Simulation summary

| Formula | Symmetry | Method | Result | observed |
|---|---|---|---|---|
| Li1 S6 Ti3 | P-3m1, trigonal | r²SCAN+rVV10 | C_v(50 K) 33 J/(mol K); C_v(100 K) 106 J/(mol K); C_v(200 K) 192 J/(mol K); C_v(298 K) 221 J/(mol K); C_v(600 K) 242 J/(mol K); C_v(1000 K) 247 J/(mol K) | - |
| Ag3Au2 | Immm | r2SCAN | hull distance 0.0 meV atom⁻¹; cohesive energy 3.16 eV atom⁻¹; DOS at E_F 0.24 per eV per atom; γ_band 2.85 mJ/(mol K²); D_calc 13.74 g cm⁻³; ΔE_f with SOC -0.070 eV atom⁻¹ | - |
| Ag1 In3 Ir2 Y3 | P-62m, hexagonal | r2SCAN | hull distance 7 meV atom⁻¹; cohesive energy 4.78 eV atom⁻¹; DOS at E_F 0.66 per eV per atom; γ_band 14.04 mJ/(mol K²); D_calc 9.38 g cm⁻³; ΔE_f with SOC -0.698 eV atom⁻¹ | - |
| CaPd2Ge2 | I4/mmm | PBEsol+DMFT | Sommerfeld coefficient γ 5.905 mJ/(mol K²) | Sommerfeld coefficient = 8.8 mJ/(mol K²) (from 0.45 to 4.0 K, from the heat capacity, on a single crystal) |
| C1 Ce1 Si2 W2 | P4/mmm, tetragonal | r2SCAN | hull distance 0.0 meV atom⁻¹; cohesive energy 6.59 eV atom⁻¹; DOS at E_F 0.42 per eV per atom; γ_band 5.88 mJ/(mol K²); D_calc 10.02 g cm⁻³; ΔE_f with SOC -0.437 eV atom⁻¹ | - |
| Mg1 Pt5 Ti4 | P4/mmm, tetragonal | r2SCAN | hull distance 14 meV atom⁻¹; cohesive energy 5.86 eV atom⁻¹; DOS at E_F 0.49 per eV per atom; γ_band 11.4 mJ/(mol K²); D_calc 12.84 g cm⁻³; ΔE_f with SOC -0.964 eV atom⁻¹ | - |
| Bi5 La8 Sn1 | I-4, tetragonal | r²SCAN+rVV10 | hull distance 11 meV atom⁻¹; cohesive energy 4.67 eV atom⁻¹; DOS at E_F 0.66 per eV per atom; γ_band 21.8 mJ/(mol K²); D_calc 7.91 g cm⁻³; ΔE_f with SOC -1.086 eV atom⁻¹ | - |
| Ge1 Zr3 | I-4, tetragonal | r2SCAN | hull distance 25 meV atom⁻¹; cohesive energy 5.82 eV atom⁻¹; DOS at E_F 1.07 per eV per atom; γ_band 10.12 mJ/(mol K²); D_calc 6.79 g cm⁻³ | - |
| O8 Rh3 Zn3 | R-3m, rhombohedral | r2SCAN | hull distance 9 meV atom⁻¹; cohesive energy 4.34 eV atom⁻¹; DOS at E_F 0.20 per eV per atom; γ_band 6.4 mJ/(mol K²); D_calc 6.86 g cm⁻³ | - |
| KPtSn3 | I4mm | r2SCAN | hull distance 17 meV atom⁻¹; cohesive energy 3.66 eV atom⁻¹; DOS at E_F 0.42 per eV per atom; γ_band 5.00 mJ/(mol K²); D_calc 7.30 g cm⁻³; ΔE_f with SOC -0.382 eV atom⁻¹ | - |
| Ag1 Nb3 S6 | P6_3/mcm, hexagonal | r2SCAN | hull distance 0.0 meV atom⁻¹; cohesive energy 5.11 eV atom⁻¹; DOS at E_F 0.59 per eV per atom; γ_band 13.8 mJ/(mol K²); D_calc 4.83 g cm⁻³ | - |
| Pt1 Se5 Y2 | Pbam, orthorhombic | r²SCAN+rVV10, harmonic, at constant volume | harmonic phonon specific heat C_ph at 298 K using the r2SCAN functional 190.4 J/(mol K) | - |